Simulation summary

crystal	space group	case	measured	theory	volume [Å³/atom]
LiRuGa2	Fm-3m	-	volume = 14.03 Å³/atom (diffraction)	PET-OMAD-S (machine-learned potential)	13
tetragonal RbAg2VS4	I-42m	-	-	r2SCAN+rVV10	23
CdZnS2	P-4m2	-	-	SCAN	22
tetragonal Li2LaGaSe4	I-42m	-	-	r2SCAN+rVV10	23
CsGeI2Br	Pc	-	-	r2SCAN+rVV10	40
hexagonal Ti	P6/mmm	ε_[1-100] = -1%, uniaxial	unstrained Ti (P63/mmc): volume = 17.66 Å³/atom (diffraction)	DFT-LDA	16
orthorhombic Th3Ir3Sn2Ge	Amm2	-	-	DFT (PBEsol)	21
tetragonal TiTcO4	P-421m	-	-	DFT (r2SCAN)	11
cubic CdIn3Sb4	P-43m	-	-	DFT (r2SCAN)	35
triclinic CsLiP2O6	P1	-	CsLiP2O6 (Fdd2): volume = 15.28 Å³/atom (diffraction)	DFT (r2SCAN)	16
cubic HfNi2Ga	Fm-3m	-	volume = 13.81 Å³/atom (diffraction)	r2SCAN+rVV10	13
La2Zr3O9	P-3c1	-	-	DFT (r2SCAN)	15
hexagonal KSr(CO3)F	P-6m2	-	volume = 16.07 Å³/atom (293 K, diffraction)	DFT (r2SCAN)	16
rutile MgF2	-	ε_[001] = -2%, uniaxial	unstrained MgF2 (P42/mnm): volume = 10.88 Å³/atom (diffraction)	LAK	11
W	-	(001) in-plane biaxial strain of -3%	unstrained W (Im-3m): volume = 15.85 Å³/atom (diffraction)	DFT (r2SCAN)	15
trigonal Ti2NbCl6	P-31m	-	-	r2SCAN+U+rVV10	23